First-principles data

| crystal | space group | method | remark | result | lab value |
|---|---|---|---|---|---|
| GaAs/In$_{0.1875}$Al$_{0.375}$Ga$_{0.4375}$As (substrate: GaAs(001)) | - | HSE06 + SOC | - | E$_{c}$(second layer) - E$_{c}$(first layer) 0.160 eV; E$_{v}$(first layer) - E$_{v}$(second layer) 0.136 eV; computed E$_{g}$(first layer) 1.304 eV; computed E$_{g}$(second layer) 1.600 eV | - |
| MnTi(BO$_{3}$)$_{2}$ | R$\bar{3}$ | r2SCAN+U | - | stiffness matrix element C$_{15}$ 0.4 GPa | - |
| IrGe on GaSb(001) | - | r2SCAN with HSE06 band edges | this method failed a lab check: a barrier's change between two contacts on one III–V crystal; this method failed a lab check: a barrier's change between two nitrides or other such compounds on Si or Ge | φ$_{Bn}$ 0.49 eV; φ$_{Bp}$ 0.04 eV | - |
| Cu$_{13}$Ge$_{3}$MoS$_{16}$ | P$\bar{4}$3n | r2SCAN meta-GGA | - | atomic volume 17.8 A^3/atom | volume = 18.03 Å³/atom (293 K, diffraction) |